At the r2SCAN level, Na2AgTiF8 (No. 65) shows an E_above_hull of 37 meV/atom, a cohesive energy (E_coh) of 4.29 eV per atom and a density ρ of 3.53 g/cm^3.
At the r2SCAN level, Sr3SeO6 (No. 148) shows an E_above_hull of 30 meV/atom, a cohesive energy (E_coh) of 4.78 eV per atom and a density ρ of 5.25 g/cm^3.
According to r2SCAN, Sr2InIrO6 (No. 14) has an E_above_hull of 4 meV/atom, a cohesive energy (E_coh) of 5.09 eV per atom, a density ρ of 7.31 g/cm^3 and a ΔE_f with SOC of -2.092 eV per atom.
According to r2SCAN, CaTi4O9 (No. 85) has an E_above_hull of 114 meV/atom, a cohesive energy (E_coh) of 6.57 eV per atom and a density ρ of 3.66 g/cm^3.
According to r2SCAN+rVV10, Ca2CuAl (No. 160) has an E_above_hull of 75 meV/atom, a cohesive energy (E_coh) of 3.22 eV per atom and a density ρ of 2.48 g/cm^3.
According to r2SCAN+rVV10, Ba7SnBi2O2 (I4/mmm) has an E_above_hull of 6 meV/atom, a cohesive energy (E_coh) of 4.19 eV per atom, a density ρ of 6.07 g/cm^3 and a ΔE_f with SOC of -1.693 eV per atom.
According to r2SCAN+rVV10, CsICl2 (No. 166) has an E_above_hull of 0.0 meV/atom, a cohesive energy (E_coh) of 2.60 eV per atom, a density ρ of 4.01 g/cm^3 and a ΔE_f with SOC of -1.388 eV per atom. As measured, CsICl2 (R-3m) has a density of 3.86 g/cm³ and a formation enthalpy of -511 kJ/mol (powder, reaction calorimetry with aqueous silver nitrate).
At the r2SCAN level, K2Pb(SO4)2 (R-3m) shows an E_above_hull of 0.0 meV/atom, a cohesive energy (E_coh) of 4.40 eV per atom, a density ρ of 4.37 g/cm^3 and a ΔE_f with SOC of -1.824 eV per atom. Experiment gives it a density of 4.33 g/cm³ (trigonal, directly measured density).
At the r2SCAN level, K2Ag2PbF6 (C2/m) shows an E_above_hull of 86 meV/atom, a cohesive energy (E_coh) of 3.53 eV per atom, a density ρ of 5.02 g/cm^3 and a ΔE_f with SOC of -2.085 eV per atom.
According to r2SCAN+rVV10, C15H23NO (No. 5) has an E_above_hull of 131 meV/atom, a cohesive energy (E_coh) of 4.56 eV per atom and a density ρ of 1.16 g/cm^3.
At the r2SCAN+rVV10 level, Tl3TmY2Te6 (No. 12) (remark: 4f levels left out) shows an E_above_hull of 0.0 meV/atom, a density ρ of 7.06 g/cm^3 and a ΔE_f with SOC of -1.195 eV per atom.
At the r2SCAN+rVV10 level, C6H6AgN3O4 (No. 14) shows an E_above_hull of 221 meV/atom, a cohesive energy (E_coh) of 4.87 eV per atom and a density ρ of 2.48 g/cm^3.
According to r2SCAN, Na4Hf2Ge3O12 (R-3c) has an E_above_hull of 9 meV/atom, a cohesive energy (E_coh) of 5.45 eV per atom, a density ρ of 4.96 g/cm^3 and a ΔE_f with SOC of -2.463 eV per atom.
According to r2SCAN+rVV10, Fr3Rb(TeO3)2 (P-3m1) has an E_above_hull of 0.0 meV/atom, a density ρ of 5.93 g/cm^3 and a ΔE_f with SOC of -1.627 eV per atom.
At the r2SCAN+rVV10 level, RhICl2 (No. 12) shows an E_above_hull of 3 meV/atom, a cohesive energy (E_coh) of 3.22 eV per atom, a density ρ of 4.92 g/cm^3 and a ΔE_f with SOC of -0.739 eV per atom.
According to r2SCAN+rVV10, K2NaInSb2 (No. 64) has an E_above_hull of 0.0 meV/atom, a cohesive energy (E_coh) of 2.49 eV per atom, a density ρ of 3.82 g/cm^3 and a ΔE_f with SOC of -0.621 eV per atom. When K2NaInSb2 (phase not stated) is measured, the density is 3.784 g/cm³ (calculated from X-ray cell).